Simulation summary

| compound | symmetry | measured | method | remark | compression modulus [GPa] |
|---|---|---|---|---|---|
| L12 Cu₃Au | Pm-3m | bulk modulus 152 GPa | SevenNet-l3i5 (machine-learned potential) | - | 147 |
| Nb₂TiO₆ | C2 | - | r2SCAN+U | - | 206 |
| Cu₂Si | C2/c | - | r2SCAN | - | 141 |
| ScPt2In2 | Pmmn | - | r2SCAN | - | 119 |
| Co₃Ce₂Si₅ | Ibam | - | r2SCAN | - | 145 |
| GaTl₂LiF₆ | P-3m1 | - | PET-MAD-S 1.6 (machine-learned potential) | - | 31 |
| WMnBa₄LiTeO₁₂ | P3m1 | - | r2SCAN+U | - | 102 |
| Ba2AuBi | Fm-3m | - | r2SCAN+rVV10 | - | 35 |
| Li₂CuO₂ (lithium cuprate) | Immm | - | r2SCAN | - | 100 |
| Hf3AlO | Cmcm | - | r2SCAN | - | 159 |
| Sn₃AsO₄F₃ | R3 | - | PBEsol | - | 12 |
| IrAsTe | P2₁3 | - | r2SCAN | - | 152 |
| Ti₂GeO₆ | P-31m | - | rigid-ion Morse (force field) | - | 239 |
| SrPbLa2Ni2Ru2O12 | R3 | - | r2SCAN | - | 166 |
| Zn₂SiSe₄ | I-4 | - | r2SCAN+rVV10 | - | 50 |
| PtPdFe₂Mn₂ | P2/m | - | PBEsol | not the ground state | 163 |
| ordered LaP₀.₈As₀.₂ | Immm | - | PBEsol | - | 76 |
| ordered Cd₀.₂Zn₀.₈Te | I-4 | - | r2SCAN | - | 48 |
| Ga₄Co₅Mg | P4/mmm | - | r2SCAN | - | 130 |
| Ti₅PtBa₆O₁₈ | P3m1 | - | r2SCAN+rVV10 | - | 141 |
| PuNi3-type Ni₃Pr | - | - | r2SCAN | - | 130 |
| TcUC₂ | Pnma | - | r2SCAN | - | 258 |
| LuYCsF₇ | Amm2 | - | SevenNet-0 (machine-learned potential) | - | 65 |
| Ga7As3O18 | P21/c | - | r2SCAN+rVV10 | - | 227 |
| GeS (germanium monosulfide) | Cmcm | GeS (alpha-SnS type, Pnma): bulk modulus 40.7 GPa | r2SCAN+D4 | - | 26 |
| AlFe₁₀B₃ | Fm-3m | - | r2SCAN | - | 185 |
| YLa₂C₆ | C2/m | - | r2SCAN | - | 103 |
| TiNbMo6 | P4/mmm | - | PBEsol | - | 247 |
| GaCuC₄PN₃ | R3m | - | PBEsol | - | 50 |
| AcHICl | R3m | - | r2SCAN+rVV10 | - | 24 |
| Cu₃YO₃ | Im-3 | - | r2SCAN+U | - | 106 |
| Co₅NiTi | P4/mmm | - | PBEsol | - | 188 |